First-principles data

Ca8RhPd2 (Cm); DFT (r2SCAN); convex hull distance ΔE_hull 78 meV atom⁻¹; energy of cohesion 3.10 eV atom⁻¹; density of states at the Fermi level 0.54 per eV per atom; band-structure Sommerfeld coefficient γ_band 14.0 mJ/(mol K²); theoretical density 3.14 g/cc
intermetallic Pd6AgAu5 (No. 65); DFT (r2SCAN); convex hull distance ΔE_hull 28 meV atom⁻¹; energy of cohesion 3.80 eV atom⁻¹; density of states at the Fermi level 0.58 per eV per atom; band-structure Sommerfeld coefficient γ_band 16.4 mJ/(mol K²); theoretical density 14.72 g/cc; formation energy per atom including spin-orbit coupling -0.086 eV atom⁻¹
palladium plutonium sulfide (PdPuS2) (No. 14); DFT (r2SCAN); convex hull distance ΔE_hull 78 meV atom⁻¹; energy of cohesion 4.73 eV atom⁻¹; density of states at the Fermi level 0.60 per eV per atom; band-structure Sommerfeld coefficient γ_band 5.68 mJ/(mol K²); theoretical density 8.76 g/cc; formation energy per atom including spin-orbit coupling -1.401 eV atom⁻¹
ScCu4In (F-43m); DFT (r2SCAN); convex hull distance ΔE_hull 0.0 meV atom⁻¹; energy of cohesion 3.97 eV atom⁻¹; density of states at the Fermi level 0.07 per eV per atom; band-structure Sommerfeld coefficient γ_band 0.96 mJ/(mol K²); theoretical density 7.97 g/cc
intermetallic La3Au4Al4 (No. 71); DFT (r2SCAN); convex hull distance ΔE_hull 9 meV atom⁻¹; energy of cohesion 4.44 eV atom⁻¹; density of states at the Fermi level 0.64 per eV per atom; band-structure Sommerfeld coefficient γ_band 16.5 mJ/(mol K²); theoretical density 8.61 g/cc; formation energy per atom including spin-orbit coupling -0.849 eV atom⁻¹
intermetallic Mg5Ir2Cu (No. 55); DFT (r2SCAN); convex hull distance ΔE_hull 100 meV atom⁻¹; energy of cohesion 3.56 eV atom⁻¹; density of states at the Fermi level 0.37 per eV per atom; band-structure Sommerfeld coefficient γ_band 6.88 mJ/(mol K²); theoretical density 7.40 g/cc; formation energy per atom including spin-orbit coupling -0.204 eV atom⁻¹
BaPt2Ga (R-3m); DFT (r2SCAN); convex hull distance ΔE_hull 57 meV atom⁻¹; energy of cohesion 4.91 eV atom⁻¹; density of states at the Fermi level 0.44 per eV per atom; band-structure Sommerfeld coefficient γ_band 4.12 mJ/(mol K²); theoretical density 10.46 g/cc; formation energy per atom including spin-orbit coupling -0.811 eV atom⁻¹
TiZn12 (I4/mmm); DFT (r2SCAN); convex hull distance ΔE_hull 20 meV atom⁻¹; energy of cohesion 1.78 eV atom⁻¹; density of states at the Fermi level 0.21 per eV per atom; band-structure Sommerfeld coefficient γ_band 6.4 mJ/(mol K²); theoretical density 7.41 g/cc
ZrPd2Al3 (P6/mmm); DFT (r2SCAN); convex hull distance ΔE_hull 73 meV atom⁻¹; energy of cohesion 4.88 eV atom⁻¹; density of states at the Fermi level 0.31 per eV per atom; band-structure Sommerfeld coefficient γ_band 4.38 mJ/(mol K²); theoretical density 6.49 g/cc
silver iridium oxide (Ag2IrO5) (No. 15); DFT (r2SCAN); convex hull distance ΔE_hull 69 meV atom⁻¹; energy of cohesion 3.77 eV atom⁻¹; density of states at the Fermi level 0.41 per eV per atom; band-structure Sommerfeld coefficient γ_band 7.68 mJ/(mol K²); theoretical density 8.35 g/cc; formation energy per atom including spin-orbit coupling -0.397 eV atom⁻¹
Ca5Ni4 (C2/m); DFT (r2SCAN); convex hull distance ΔE_hull 76 meV atom⁻¹; energy of cohesion 3.26 eV atom⁻¹; density of states at the Fermi level 0.48 per eV per atom; band-structure Sommerfeld coefficient γ_band 10.26 mJ/(mol K²); theoretical density 3.50 g/cc
nickel aluminum selenide (Ni5AlSe2) (No. 139); r2SCAN+rVV10; convex hull distance ΔE_hull 0.0 meV atom⁻¹; energy of cohesion 4.64 eV atom⁻¹; density of states at the Fermi level 0.36 per eV per atom; band-structure Sommerfeld coefficient γ_band 6.80 mJ/(mol K²); theoretical density 6.90 g/cc
intermetallic Zr3Mn2Rh (No. 123); DFT (r2SCAN); convex hull distance ΔE_hull 88 meV atom⁻¹; energy of cohesion 5.12 eV atom⁻¹; density of states at the Fermi level 0.88 per eV per atom; band-structure Sommerfeld coefficient γ_band 12.42 mJ/(mol K²); theoretical density 7.35 g/cc
yttrium gallium germanide (YGaGe) (No. 109); DFT (r2SCAN); convex hull distance ΔE_hull 30 meV atom⁻¹; energy of cohesion 4.32 eV atom⁻¹; density of states at the Fermi level 0.25 per eV per atom; band-structure Sommerfeld coefficient γ_band 1.77 mJ/(mol K²); theoretical density 6.22 g/cc
intermetallic VPt2 (No. 63); DFT (r2SCAN); convex hull distance ΔE_hull 45 meV atom⁻¹; energy of cohesion 5.91 eV atom⁻¹; density of states at the Fermi level 0.63 per eV per atom; band-structure Sommerfeld coefficient γ_band 4.44 mJ/(mol K²); theoretical density 16.75 g/cc; formation energy per atom including spin-orbit coupling -0.556 eV atom⁻¹; vs measured: VPt2 (Immm): formation enthalpy = -111.6 kJ/mol (direct synthesis calorimetry at 1473 K)
V6Mo5Pd (Immm); DFT (r2SCAN); convex hull distance ΔE_hull 2 meV atom⁻¹; energy of cohesion 5.17 eV atom⁻¹; density of states at the Fermi level 0.52 per eV per atom; band-structure Sommerfeld coefficient γ_band 14.6 mJ/(mol K²); theoretical density 8.67 g/cc